DFT results

monoclinic NbS₂Cl₂ (No. 12) was studied in hybrid DFT (HSE06), where its theoretical E_g^dir equals 2.40 eV.

Within DFT (r2SCAN), hexagonal Pt₂MgCa (No. 194) is found to have a formation energy from the elements of -0.83 eV per atom.

Within r2SCAN+U+rVV10, monoclinic CrCl₂ (No. 11) is found to have a density ρ of 2.91 g/cm^3 and an energy above the lowest-energy combination of other phases of 57 meV/atom. In experiments on CrCl2 (orthorhombic, Pnnm), the density is 2.95 g/cm³ (X-ray density, X-ray powder diffraction).

Within DFT (r2SCAN), monoclinic CuNi₂H₄P₂O₁₀ (No. 14) is found to have a density ρ of 3.77 g/cm^3, an energy above the lowest-energy combination of other phases of 9 meV/atom and a cohesive energy of 4.62 eV per atom.

Within DFT (r2SCAN), orthorhombic ZrO₂ (No. 60) (temperature: 300) is found to have a proportion of heat-carrying phonon scattering due to four-phonon interactions in an r2SCAN BTE calculation at 300 K of 4 % and a κ-weighted median phonon MFP (r2SCAN, BTE, 300 K) of 13.8 nm.

Within r2SCAN+rVV10, antiperovskite PbCa₃O is found to have a formation energy from the elements of -1.80 eV per atom.

A substitutional Pb dopant (Pb_In) (site 1 of 4) in cubic In (No. 217) (1 of 29 replaced) was studied in DFT (LDA) (remark: doubtful: it includes the strain energy of another functional's geometry), where its substitutional energy equals -0.03 eV.

H3CO–Si(NH)(O)–S–Si–H dimers at +1.5% strain was studied in DFT-PBE, where its ΔE(strain + steric) equals 0.78 eV per dimer and its ionization energy equals 4.28 eV.

Within DFT (LDA), NaHg2 (Fd-3m) (on the lattice of NaAg2) is found to have a wavenumber of the lowest-lying optical phonon at the Brillouin zone centre (negative if imaginary) of -35.47 cm-1.

Within DFT (r2SCAN), Na3Sm2Tl4 (P-3m1) is found to have an atomic volume of 27.9 A^3/atom.

Mn(OH)2 (P212121) was studied in DFT-PBE, where its density ρ equals 2.58 g/cm^3 and its cohesive energy equals 4.08 eV per atom. In experiments on Mn(OH)2 (P-3m1), the density is 3.258 g/cm³.

Within r2SCAN+rVV10, Cu3Br2Cl (C2/m) is found to have a formation energy from the elements of -0.39 eV per atom.

Within PET-OMat-S (machine-learned potential), monoclinic InScY₆N₈ (No. 12) ((001)-plane biaxial strain: +2%, cell clamped out of plane) is found to have a strain energy of 13.00 meV/atom and a mean in-plane stress (negative in compression) of 7.098 GPa.

B1 BaSe (uniaxially strained by -0.5% along [110]) was studied in vdW-DF-C09, where its directionally averaged hole effective mass (harmonic mean) equals 0.446 m₀, its strain energy equals 0.138 meV/atom and its uniaxial stress (+ tensile, − compressive) equals -0.247 GPa.

Within DFT (r2SCAN), a nanosheet of TiSSe (in the ZrSSe lattice) is found to have a theoretical band gap E_g of 0.53 eV.

Within DFT (LDA), cubic MgTe (No. 216) is found to have a Poisson's ratio ν_H in the Hill approximation of 0.357, a v_L (polycrystal) of 3.772 km/s, a transverse sound velocity v_t of the polycrystalline aggregate of 1.778 km/s and a Debye temperature from elastic constants of 186.7 K.

Ta3Au (Pm-3n) (on the lattice of Zr3Au) was studied in DFT-PBEsol, where its electronic density of states near the Fermi level (within about 0.2 eV) equals 1.543 states/eV per atom.

Within DFT-PBEsol, GaAl2P2As (Cm) (remark: doubtful) is found to have an electron effective mass m* of 0.33 m₀.

Within DFT-PBE, monoclinic AgO (No. 14) is found to have a formation energy from the elements of -0.07 eV per atom. Experimentally, AgO (P21/c) has a formation enthalpy of -12.15 kJ/mol (298 K).

joséite-B (Bi₄Te₂S) was studied in r2SCAN+rVV10, where its magnetic moment equals 0.00 Bohr magnetons per atom.

Within DFT (r2SCAN), RbBaHfTaO6 (F-43m) is found to have a density ρ of 8.11 g/cm^3, an energy above the lowest-energy combination of other phases of 11 meV/atom and a cohesive energy of 6.68 eV per atom.

NaCuTe (P4/nmm) (temperature: 300) was studied in self-consistent phonons (a learned potential corrected by r2SCAN, on DFT's structure as the potential relaxed it when warm), where its SCPH lowest static phonon frequency of the superlattice at 300 K with an interatomic potential corrected to the r2SCAN level equals 17 cm-1, its static-limit frequency of the lowest-lying mode that doubles the unit cell, from SCPH at 300 K with a machine-learned potential corrected to the r2SCAN level equals 17 cm-1, its static frequency of the lowest Γ-point optical phonon at 300 K from SCPH with an r2SCAN-corrected potential equals 30 cm-1, its anharmonicity measure σ including zero-point motion at 300 K from SCPH with an r2SCAN-corrected potential equals 0.47, its SCPH atomic volume at 300 K using an r2SCAN-corrected potential equals 23.15 A^3/atom and its SCPH phonon free energy at 300 K using a machine-learned potential corrected to r2SCAN equals -57.5 meV/atom. In the lab, it shows a volume of 22.73 Å³/atom (diffraction).

Within DFT (r2SCAN), AcBiO2Se (Amm2) is found to have a maximum piezoelectric coupling k² of a plate's thickness-extension mode of 19.8 %, a maximum longitudinal piezoelectric strain coefficient d of 24.3 pC/N, a maximum longitudinal piezoelectric stress coefficient of 2.20 C m⁻², a maximum piezoelectric voltage constant g_33 over all directions of 84.7 mV m/N, a d_h of 37.7 pC/N and a highest shear piezoelectric constant d of any crystal cut of 31.2 pC/N.

Within DFT (r2SCAN), hexagonal HgAuK₃C₁₆ (No. 187) is found to have a lowest plasma energy E_p over electric-field directions of 0.21 eV, a total solar absorptance of a smooth, flat surface of 57 %, a Q_LSP (−ε′/ε″) at 633 nm of 0.00, an optical reflectivity at a wavelength of 633 nm of 6 %, a visible light transmittance of a film 10 nm thick of 72 % and a 633 nm reflectivity contrast between light polarizations of 0 points.